DFT results

cubic thorium oxide (Fm-3m, No. 225), (110) surface plane, a half layer of ThO<sub>2</sub> termination above ThO<sub>2</sub>, from the bulk band edges
functional: HSE
conduction band minimum below the vacuum level: 0.04 eV

trigonal Cl<sub>6</sub>NaPaTl (P-31c, No. 163)
functional: r2SCAN+rVV10
calculated minimum vertical gap between the valence and conduction bands: 1.31 eV
bandgap calculated with spin–orbit coupling (SOC): 1.02 eV

cubic strontium hexaboride (Pm-3m, No. 221)
functional: r2SCAN+SOC
remark: The undoped crystal's own electrons and holes change the coefficient by 10 μV/K or more up to 10¹⁹ per cm³ at 300 K, up to 10²⁰ at 600 K and up to 10²⁰ at 900 K, and the second set's often at heavier doping and lower temperature too. Those values hang on the gap, and on giving electrons and holes the same relaxation time. r2SCAN usually makes a gap too narrow. HSE06 gives these bands a gap of 0.41 eV
undoped Seebeck coefficient at 300 K: 13 μV/K
undoped Seebeck coefficient at 600 K: 10 μV/K
undoped Seebeck coefficient at 900 K: 6 μV/K

La2ScIn2 (C2/m)
functional: r²SCAN
minimum Sc–In interatomic distance: 2.91 Å
shortest In–In distance: 2.94 Å
minimum La–In interatomic distance: 3.40 Å

LiMn2O4 (C2/m)
functional: r2SCAN+U
calculated band gap E<sub>g</sub>: 0.79 eV
experiment: LiMn2O4 (Fd-3m): band gap 1.2 eV

orthorhombic Au<sub>3</sub>PdSr<sub>4</sub> (Pmm2, No. 25), +1.5% uniaxial strain parallel to [001]
functional: GGA-PBEsol
average volume per atom: 28.2 A^3/atom

tetragonal NSr<sub>4</sub>Tl<sub>2</sub> (I4<sub>1</sub>/amd, No. 141)
functional: r²SCAN
interband part of Im ε(ω) at a photon energy of 3 eV: 8.7
interband part of Im ε(ω) at a photon energy of 5 eV: 3.6

orthorhombic I<sub>2</sub>O<sub>7</sub>Ti (Cmc2<sub>1</sub>, No. 36)
functional: r2SCAN+rVV10 and r2SCAN
peak center of the strongest Raman line: 784 1/cm
percentage contribution of the strongest mode to the total integrated Raman intensity: 16
scattering efficiency of the strongest Raman-active phonon: 1900 ×10⁻⁹ per cm per sr
sum of the scattering efficiencies of all Raman lines: 12000 ×10⁻⁹ per cm per sr
average ion-clamped dielectric constant: 4.58